{"formula": "ZrRe2", "sg": "Fd-3m", "xc": "r²SCAN with the coupling to phonons", "Sommerfeld constant γ from r2SCAN [mJ/(mol K²)]": 18.93, "measured": "ZrRe2 (P63/mmc): Sommerfeld coefficient 12.9 mJ/(mol K²) (at low temperatures, from the heat capacity, on a polycrystal)"}
{"formula": "rock-salt NbC", "xc": "r²SCAN with the coupling to phonons", "Sommerfeld constant γ from r2SCAN [mJ/(mol K²)]": 3.30, "measured": "Sommerfeld coefficient 2.84 mJ/(mol K²) (nearly stoichiometric composition)"}